With HSE06, we obtain for monoclinic Na3Sc2SbSe6 (space group C2/m) a calculated smallest valence-to-conduction band separation at the same k-point of 2.73 eV, a calculated Eg (with SOC) of 2.38 eV and a calculated lowest direct energy gap with spin–orbit effects of 2.68 eV.
With HSE06+D3, we obtain for orthorhombic TaMo2TcS8 (space group Cmcm) a calculated smallest valence-to-conduction band separation at the same k-point of 1.55 eV, a calculated Eg (with SOC) of 0.96 eV, a crystal density of 5.97 g cm⁻³ and a ΔE vs. competing phases of 4 meV per atom.
Calculations on coesite (silicon dioxide) with HSE06 yield a calculated smallest valence-to-conduction band separation at the same k-point of 7.91 eV. Experimentally, SiO2 (P42/mnm) has an optical gap of 8.75 eV (single crystal, 290 K, optical absorption threshold).
With HSE06, we obtain for triclinic sodium orthoplumbate (space group P-1) a calculated smallest valence-to-conduction band separation at the same k-point of 2.82 eV and a calculated Eg (with SOC) of 2.82 eV.
Calculations on scheelite-type strontium molybdate (space group I4_1/a) with HSE06 yield a calculated smallest valence-to-conduction band separation at the same k-point of 5.25 eV and a calculated Eg (with SOC) of 5.24 eV.
With r2SCAN, we obtain for monoclinic Li2ScNpSe4 (space group P2/m) a calculated smallest valence-to-conduction band separation at the same k-point of 0.30 eV and a calculated Eg (with SOC) of 0.00 eV.
Calculations on triclinic ferric phosphate (space group P-1) with r2SCAN+U yield a calculated smallest valence-to-conduction band separation at the same k-point of 2.97 eV.
With HSE06, we obtain for rhombohedral Ba4PtO6 (space group R-3c) a calculated smallest valence-to-conduction band separation at the same k-point of 3.54 eV, a calculated Eg (with SOC) of 3.41 eV and a calculated lowest direct energy gap with spin–orbit effects of 3.56 eV.
Calculations on tetragonal Zn3MoO4 (space group P-4m2) with r2SCAN+U yield a calculated smallest valence-to-conduction band separation at the same k-point of 0.87 eV.
Calculations on Cu5GeO4 (space group P21/c) with HSE06 yield a calculated smallest valence-to-conduction band separation at the same k-point of 1.72 eV, a calculated Eg (with SOC) of 1.57 eV, a crystal density of 6.18 g cm⁻³ and a ΔE vs. competing phases of 168 meV per atom.
Calculations on orthorhombic CsCaCuF6 (space group Imma) with HSE06 yield a calculated smallest valence-to-conduction band separation at the same k-point of 3.76 eV.
Calculations on trigonal SrMoF6 (space group P312) with r2SCAN+U yield a calculated smallest valence-to-conduction band separation at the same k-point of 1.93 eV.
With HSE06, we obtain for rhombohedral Zr4Se3S5 (space group R3m) a calculated smallest valence-to-conduction band separation at the same k-point of 0.84 eV.
Calculations on hexagonal tungsten(VI) oxide (space group P6_3) with HSE06 yield a calculated smallest valence-to-conduction band separation at the same k-point of 3.26 eV and a calculated Eg (with SOC) of 3.22 eV. Measurements on WO3 (P21/c) find a smallest direct gap of 3.5 eV (direct optical gap, photoelectrochemical). Measurements on WO3 (phase not stated) find a band gap of 2.8 eV (indirect, approximate).
Calculations on rhombohedral Cs3K3MnCl8 (space group R-3m) with HSE06 yield a calculated smallest valence-to-conduction band separation at the same k-point of 4.88 eV.
Calculations on triclinic C18H18Cu3N18Na2O6 (space group P-1) with r2SCAN+rVV10 yield a calculated smallest valence-to-conduction band separation at the same k-point of 1.00 eV.
Calculations on orthorhombic TiICl2 (space group Amm2) with HSE06 yield a calculated smallest valence-to-conduction band separation at the same k-point of 2.40 eV and a calculated Eg (with SOC) of 2.35 eV.
With HSE06, we obtain for cubic HgIr2S4 (space group Fd-3m) a calculated smallest valence-to-conduction band separation at the same k-point of 1.99 eV, a calculated Eg (with SOC) of 1.79 eV and a calculated lowest direct energy gap with spin–orbit effects of 1.92 eV.
Calculations on monoclinic Sr3As14 (space group P2_1/c) with HSE06 yield a calculated smallest valence-to-conduction band separation at the same k-point of 1.74 eV and a calculated Eg (with SOC) of 1.63 eV.
Calculations on Nb2AsS10 (space group P21212) with HSE06 yield a calculated smallest valence-to-conduction band separation at the same k-point of 1.89 eV and a calculated Eg (with SOC) of 1.81 eV.
With HSE06, we obtain for monoclinic SrSn2GeBr8 (space group P2/m) a calculated smallest valence-to-conduction band separation at the same k-point of 2.95 eV, a calculated Eg (with SOC) of 2.38 eV and a calculated lowest direct energy gap with spin–orbit effects of 2.89 eV.
With GW (G0W0@r2SCAN), we obtain for monoclinic molybdenum(VI) oxide (space group Pc) a calculated smallest valence-to-conduction band separation at the same k-point of 3.92 eV, a renormalisation factor Z at the valence-band maximum of 0.72, a spectral weight of the quasiparticle peak at the CBM of 0.77, a calculated Eg (with SOC) of 3.75 eV and a calculated lowest direct energy gap with spin–orbit effects of 3.88 eV. Experimentally, MoO3 (orthorhombic alpha-MoO3, Pnma) has a smallest direct gap of 3.2 eV (nanostructure, diffuse reflectance spectroscopy). Experimentally, MoO3 (α, orthorhombic) has a band gap of 3.0 eV (bulk, approximate value).
Calculations on orthorhombic Au2O(TeO3)2 (space group Pba2) with HSE06 yield a calculated smallest valence-to-conduction band separation at the same k-point of 2.62 eV, a calculated Eg (with SOC) of 2.69 eV and a calculated lowest direct energy gap with spin–orbit effects of 2.69 eV.
With HSE06, we obtain for PrNd2Pm3N6 (space group C2/m) (remark: 4f levels left out) a calculated smallest valence-to-conduction band separation at the same k-point of 0.73 eV.